{"compound": "PtNiSi2", "system": "(010) film, about 11 Å thick (on the ordered crystal's own axes)", "method": "vdW-DF-cx", "density of states within about 0.2 eV of the Fermi level [states/eV per atom]": 0.344}
{"compound": "B2 CoAl", "space_group": "Pm-3m", "method": "BLYP", "density of states within about 0.2 eV of the Fermi level [states/eV per atom]": 0.481, "mean Fermi velocity [10⁵ m/s]": 2.993, "Drude plasma energy (mean over directions) [eV]": 3.964, "resistivity times mean free path, ρλ (mean over directions) [10⁻¹⁶ Ω m²]": 17.07}
{"compound": "NbCo2Al", "space_group": "P4/mmm", "system": "on the lattice of NbRu2Al", "measured": "unstrained NbCo2Al (Fm-3m): ordered moment 0.67 μB (for Co)", "method": "SCAN", "density of states within about 0.2 eV of the Fermi level [states/eV per atom]": 0.458, "mean Fermi velocity [10⁵ m/s]": 3.631, "spin polarisation near the Fermi level [%]": 41.85, "largest spin moment on one atom [μB]": 1.385}
{"compound": "hexagonal TiB2", "measured": "shear modulus 241 GPa (ceramic, ultrasonic velocity), Young's modulus 548 GPa (polycrystal, 98.9% dense, micro-indentation at 3 N), C11 690 GPa (hexagonal, single crystal, 298 K), C12 48.98 GPa (single crystal, 300 K), C13 101 GPa (hexagonal)", "method": "DFT (PBEsol)", "density of states within about 0.2 eV of the Fermi level [states/eV per atom]": 0.125, "shear modulus (Hill average) [GPa]": 269.1, "Young's modulus (Hill average) [GPa]": 603.3, "elastic constant C11 [GPa]": 674.8, "elastic constant C12 [GPa]": 71.85, "elastic constant C13 [GPa]": 111.2}
{"compound": "Ag3OI", "space_group": "Pm-3m", "method": "r2SCAN meta-GGA", "density of states within about 0.2 eV of the Fermi level [states/eV per atom]": 0.164}
{"compound": "delta-SnAu", "space_group": "P63/mmc", "system": "(11-20) biaxial strain, ε = +2%", "method": "DFT (PBE)", "density of states within about 0.2 eV of the Fermi level [states/eV per atom]": 0.348, "mean Fermi velocity [10⁵ m/s]": 10.98, "energy relative to the unstrained cell [meV/atom]": 3.942, "mean in-plane stress, positive in tension [GPa]": 1.427}
{"compound": "NbTiCGe", "space_group": "R3m", "method": "DFT (PBEsol)", "density of states within about 0.2 eV of the Fermi level [states/eV per atom]": 0.567, "mean Fermi velocity [10⁵ m/s]": 4.325}
{"compound": "Ga2CuCo", "space_group": "Fm-3m", "system": "fixed CoCuAl2 cell", "method": "DFT (PBE)", "density of states within about 0.2 eV of the Fermi level [states/eV per atom]": 0.509, "mean Fermi velocity [10⁵ m/s]": 5.796, "largest spin moment on one atom [μB]": 0.000}
{"compound": "VWN2", "space_group": "P-6m2", "system": "fixed TaVN2 cell", "method": "r²SCAN+rVV10", "density of states within about 0.2 eV of the Fermi level [states/eV per atom]": 0.498, "mean Fermi velocity [10⁵ m/s]": 4.359}
{"compound": "EuGeN2", "space_group": "P3m1", "system": "on the lattice of EuSnN2", "method": "DFT (PBE)", "remark": "doubtful", "density of states within about 0.2 eV of the Fermi level [states/eV per atom]": 1.168, "spin polarisation near the Fermi level [%]": 88.60}
{"compound": "TaHfC", "space_group": "P3m1", "method": "WC", "density of states within about 0.2 eV of the Fermi level [states/eV per atom]": 0.926, "mean Fermi velocity [10⁵ m/s]": 3.052}
{"compound": "Ti2Cd", "space_group": "I4/mmm", "system": "+1.6% biaxial strain in the (001) plane", "method": "PW91", "density of states within about 0.2 eV of the Fermi level [states/eV per atom]": 0.701, "mean Fermi velocity [10⁵ m/s]": 2.635}
{"compound": "CdO", "space_group": "Fm-3m", "method": "WC", "remark": "doubtful", "density of states within about 0.2 eV of the Fermi level [states/eV per atom]": 0.044}
{"compound": "L11 CuPt", "system": "+4.5% strain along the [0001] axis, no transverse cell relaxation", "method": "DFT (PBE)", "remark": "doubtful", "density of states within about 0.2 eV of the Fermi level [states/eV per atom]": 0.439, "uniaxial stress, positive in tension [GPa]": 11.74}
{"compound": "MoHfN2", "space_group": "P-6m2", "system": "(11-20) facet, 7.3 Å thick film", "method": "DFT (PBEsol)", "density of states within about 0.2 eV of the Fermi level [states/eV per atom]": 0.560}
{"compound": "Cu3Co", "space_group": "Cmcm", "method": "DFT (PBEsol)", "density of states within about 0.2 eV of the Fermi level [states/eV per atom]": 0.777, "spin polarisation near the Fermi level [%]": -59.18, "largest spin moment on one atom [μB]": 1.548}
{"compound": "Rh2LaB2C", "space_group": "I4/mmm", "method": "r2SCAN meta-GGA", "density of states within about 0.2 eV of the Fermi level [states/eV per atom]": 0.331, "Drude plasma energy (mean over directions) [eV]": 4.435, "Drude plasma energy (in the basal plane) [eV]": 4.828, "Drude plasma energy (along c) [eV]": 3.518, "resistivity times mean free path, ρλ (mean over directions) [10⁻¹⁶ Ω m²]": 14.65, "resistivity times mean free path, ρλ (in the basal plane) [10⁻¹⁶ Ω m²]": 12.59}
{"compound": "Ti2W3", "space_group": "I4/mmm", "system": "fixed W3Mo2 cell", "method": "AM05", "density of states within about 0.2 eV of the Fermi level [states/eV per atom]": 1.137}
{"compound": "AlB2-type ScB2", "system": "external pressure of 1.5 GPa", "method": "DFT (PBEsol)", "density of states within about 0.2 eV of the Fermi level [states/eV per atom]": 0.305, "mean Fermi velocity [10⁵ m/s]": 6.085, "Drude plasma energy (mean over directions) [eV]": 5.692, "Drude plasma energy (in the basal plane) [eV]": 5.824, "Drude plasma energy (along c) [eV]": 5.417, "resistivity times mean free path, ρλ (mean over directions) [10⁻¹⁶ Ω m²]": 9.615}
{"compound": "rock salt ZrC", "system": "(001) biaxial strain, ε = +0.75%", "method": "BLYP", "density of states within about 0.2 eV of the Fermi level [states/eV per atom]": 0.152, "mean Fermi velocity [10⁵ m/s]": 5.493, "Drude plasma energy (mean over directions) [eV]": 2.972, "Drude plasma energy (in the basal plane) [eV]": 2.974, "resistivity times mean free path, ρλ (mean over directions) [10⁻¹⁶ Ω m²]": 35.04, "resistivity times mean free path, ρλ (in the basal plane) [10⁻¹⁶ Ω m²]": 34.66}
{"compound": "inverse Heusler NiFe2Si", "system": "external pressure of 15 GPa", "method": "DFT-LDA", "density of states within about 0.2 eV of the Fermi level [states/eV per atom]": 1.138, "mean Fermi velocity [10⁵ m/s]": 2.369, "spin polarisation near the Fermi level [%]": -46.46, "largest spin moment on one atom [μB]": 2.175}
{"compound": "hexagonal VB2", "system": "external pressure of 15 GPa", "measured": "VB2 (P6/mmm) at ambient pressure: Young's modulus 510 GPa", "method": "DFT (PBE)", "density of states within about 0.2 eV of the Fermi level [states/eV per atom]": 0.381, "mean Fermi velocity [10⁵ m/s]": 5.170, "shear modulus (Hill average) [GPa]": 275.6, "Young's modulus (Hill average) [GPa]": 652.0, "elastic constant C11 [GPa]": 779.9, "elastic constant C12 [GPa]": 154.9}
{"compound": "InCd", "space_group": "Fd-3m", "method": "r2SCAN meta-GGA", "density of states within about 0.2 eV of the Fermi level [states/eV per atom]": 0.389, "mean Fermi velocity [10⁵ m/s]": 12.05}
{"compound": "AlB2-type ZrB2", "system": "(10-10) biaxial strain, ε = +1%", "method": "DFT (PBE)", "density of states within about 0.2 eV of the Fermi level [states/eV per atom]": 0.103}